Computed values

With vdW-DF2, we obtain for CrH6Li3 (space group No. 12) a calculated VBM–CBM gap of 2.3 eV.
Calculations on Ag5(PO4)Se (space group P4/nmm) with DFT-r2SCAN yield a calculated VBM–CBM gap of 0.6 eV.
Calculations on an atomically thin sheet of ordered Hf0.75Ti0.25S2 (+1.5% biaxial strain in its plane) with HISS yield a calculated VBM–CBM gap of 2.1 eV.
Calculations on ordered VSe1.5S0.5 (space group No. 187) with DFT-HSE06 yield a calculated VBM–CBM gap of 0.0 eV.
Calculations on Ba3Fe3TaSi2O14 (space group P321) with r2SCAN+U yield a calculated VBM–CBM gap of 3.0 eV.
With DFT (LDA), we obtain for Co8Ge4Li3Zn (space group No. 139) a calculated VBM–CBM gap of 0.0 eV.
Calculations on InPS4 (space group No. 82) (on the r2SCAN structure) with DD-RSH-CAM with spin-orbit coupling yield a calculated VBM–CBM gap of 4.2 eV. In experiments on it, the band gap is 3.44 eV.
Calculations on AgBr6PuRb (space group No. 163) with r2SCAN+U yield a calculated VBM–CBM gap of 0.5 eV.